Computed values

| crystal | symmetry | case | theory | remark | result | experiment |
|---|---|---|---|---|---|---|
| fluorosulfuric acid (HSO3F) | P212121 | - | r²SCAN+rVV10 | - | average QTAIM charge of H 0.69 e; average QTAIM charge of S 4.07 e; average QTAIM charge of O -1.34 e; average QTAIM charge of F -0.72 e | - |
| Nb8Os | I4/mmm | (101)-oriented surface | r²SCAN | - | vacuum work function 3.61 eV | - |
| SrMgAgAu | R3m | - | r²SCAN | - | reflectivity at 450 nm 63 %; reflectivity at 550 nm 69 %; reflectivity at 633 nm 69 %; reflectivity at 650 nm 69 % | - |
| ordered Cs0.5Na0.5AgCl2 | I222 | - | r²SCAN + SOC | - | spin-orbit-induced spin splitting in the valence band 0.00 meV; coefficient α of the SOC-induced valence-band spin splitting 0.07 eV Å; spin splitting of the conduction band 0.00 meV | - |
| Ra2In2O5 | Ima2 | In-site Sn, site 4a at 0 0 0.5, in the growth that favours it most | r²SCAN with HSE06 band edges | - | formation energy (EF = Eg/2) -0.38 eV | - |
| amorphous Al40O60 | - | Al-site Pd, mean over sites | HSE06 | this method missed its lab check; a learned potential made the glass; often inside a band | E_vert(-1→-2) referenced to the valence band maximum 5.42 eV; E_CBM − ε_vert(-1→-2) 0.04 eV; E_vert(-2→-3) referenced to the valence band maximum 6.52 eV; E_CBM − ε_vert(-2→-3) -1.06 eV | - |
| Na3AlSe3 | P21/c | - | r²SCAN+rVV10 | - | B/G ratio 2.36; speed of longitudinal sound waves 3.56 km/s; S-wave velocity VS 1.85 km/s; Debye sound velocity vD 2.07 km/s; Debye temperature θD 212 K; minimum lattice thermal conductivity κ_min 0.48 W/(m K) | - |
| NiSbF | Pmmn | (100)-oriented surface, outermost layer NiSbF, subsurface NiSbF | r²SCAN | - | vacuum work function 4.84 eV | - |
| Ca2Bi2O7 | Imma | electrons | r²SCAN + SOC | The undoped crystal's own electrons and holes change the coefficient by 10 μV/K or more up to 10¹⁸ per cm³ at 900 K, and the second set's often at heavier doping and lower temperature too. Those values hang on the gap, and on giving electrons and holes the same relaxation time. r2SCAN usually makes a gap too narrow. HSE06 gives these bands a gap of 1.93 eV | peak τ-scaled power factor σS²/τ at 300 K 2.2 ×10¹⁰ W/(m K² s); peak τ-scaled power factor σS²/τ at 600 K 6.1 ×10¹⁰ W/(m K² s); peak τ-scaled power factor σS²/τ at 900 K 11 ×10¹⁰ W/(m K² s) | - |
| Na3Y2CrO6 | C2/m | - | r²SCAN+U | - | theoretical smallest valence-to-conduction band separation at the same k-point 3.37 eV | - |
| TiSi4C5 | I-4 | - | PET-OMAD-S+D3(BJ) (machine-learned potential) | - | modulus of rigidity (Hill average) 108.8 GPa; VRH Young's modulus 277.5 GPa; single-crystal elastic constant C11 323.1 GPa; single-crystal elastic constant C12 138.5 GPa; single-crystal elastic constant C13 153.7 GPa; single-crystal elastic constant C33 311.1 GPa | - |
| LaY2Ag2 | Cmcm | - | r²SCAN | - | interband imaginary permittivity ε″ at 3 eV 8.2; interband imaginary permittivity ε″ at 5 eV 5.0 | - |
| CsKNaF3 | P21/m | - | r²SCAN | - | theoretical smallest valence-to-conduction band separation at the same k-point 6.47 eV | - |
| Na2Pd2US4 | C2/m | - | r²SCAN | - | closest Pd–S contact distance 2.36 Å; closest U–S contact distance 2.65 Å; closest Na–S contact distance 2.91 Å | - |
| calcium magnesium silicide (CaMgSi) | Pnma | mobile holes (h⁺) | HSE06 + SOC | - | maximum power factor per unit relaxation time (PF/τ) for Seebeck magnitudes ≥ 100 μV/K at 300 K 3.1 ×10¹⁰ W/(m K² s) | - |
| Sr2MgP2 | Cmc21 | - | r²SCAN + SOC | - | Sa (undoped, 900 K) -585 μV K⁻¹; intrinsic b-axis thermopower at 900 K -269 μV K⁻¹; intrinsic Seebeck coefficient along the c axis at 900 K -411 μV K⁻¹ | - |
| Cu3CrSe4 | I-42m | - | HSE06 | - | theoretical spin-resolved band gap (one channel) 2.99 eV | - |
| (NH4)2OsBr6 | I4/mmm | - | r²SCAN+rVV10 | - | hole effective mass in the ab plane 1.3 m_e | - |
| alpha-PdBi2 | C2/m | - | r²SCAN | - | E_f -0.20 eV/atom | - |
| FeSnSbO6 | P42nm | - | r²SCAN+U shifted to the HSE06 gap | - | lowest photon energy with direct absorption coefficient α_dir ≥ 1 μm⁻¹ 3.94 eV; theoretical absorption threshold measured from the band-gap energy 0.34 eV; lowest photon energy with direct absorption coefficient α_dir ≥ 10 μm⁻¹ 4.17 eV; direct optical absorption coefficient α at λ = 589 nm 0.00 per μm; ideal solar cell efficiency η (thickness L = 0.5 μm, direct absorption) 0.1 % | - |
| Al2TeSe2 | I41md | Te self-interstitial, in the growth that favours it most | r²SCAN+rVV10 with HSE06 band edges | - | formation energy (EF = Eg/2) 1.14 eV | - |
| titanium dioxide (TiO2) | P63/mmc | - | r²SCAN | - | mean atomic volume 24.3 Å³ per atom | TiO2 (P42/mnm): volume 10.39 Å³/atom (diffraction) |
| germanium monosulfide (GeS) | R-3m | - | r²SCAN+rVV10 | - | mean atomic volume 21.2 Å³ per atom | GeS (Pnma): volume 20.48 Å³/atom (diffraction) |
| PdCu2Zn6 | P-62m | - | r²SCAN | - | E_f -0.15 eV/atom | - |
| CoPt8 | I4/mmm | - | r²SCAN | - | dω_max/dP 1.9 cm-1/GPa; −d ln ω_max/d ln V 2.58; minimum Grüneisen coefficient of vibrational modes with wavenumbers of at least 50 cm-1 2.3; bulk modulus (K) 259 GPa | - |
| SrCa2Cu9 | R-3m | -3% biaxial strain in the (0001) plane | r²SCAN | - | a-axis lattice constant 5.086 Å; unit-cell edge length c 25.55 Å; volumetric mass density 6.437 g/cm3; nearest-neighbor distance averaged over all atoms 2.638 Å; shortest bond length from Ca to its first coordination sphere 2.978 Å; maximum first-shell Ca–neighbour separation r_max 3.628 Å | - |
| PtAu4 | I4/m | (101)-oriented surface, 10.3 Å film | r²SCAN | - | mean density of states in a window of roughly ±0.2 eV centred on EF 0.308 states/eV per atom | - |
| Ag9ZnIn2 | P4/mmm | - | r²SCAN | - | interband imaginary permittivity ε″ at 3 eV 5.3; interband imaginary permittivity ε″ at 5 eV 3.4 | - |
| half-Heusler ScAuSn | F-43m | interstitial H | r²SCAN with HSE06 band edges | - | (0/+) thermodynamic transition level above the valence band edge 0.02 eV; (0/+) thermodynamic transition level below the conduction band edge 0.29 eV; (-/0) thermodynamic transition level above the valence band edge 0.03 eV; (-/0) thermodynamic transition level below the conduction band edge 0.28 eV | - |
| Sr2Cu4AlGe3 | P-4m2 | - | r²SCAN | - | interband imaginary permittivity ε″ at 0.5 eV 53; interband imaginary permittivity ε″ at 0.75 eV 34; interband imaginary permittivity ε″ at 1 eV 18; interband imaginary permittivity ε″ at 1.25 eV 17; interband imaginary permittivity ε″ at 1.5 eV 15; interband imaginary permittivity ε″ at 2 eV 10 | - |
| YbNiRhAs2 | P4/nmm | (112)-oriented surface, no spin | r²SCAN | - | vacuum work function 4.20 eV | - |
| Ni3Ru2Ir4 | C2/m | - | r²SCAN | - | average interband contribution to Im(ε) in the 800–2500 nm range 92 | - |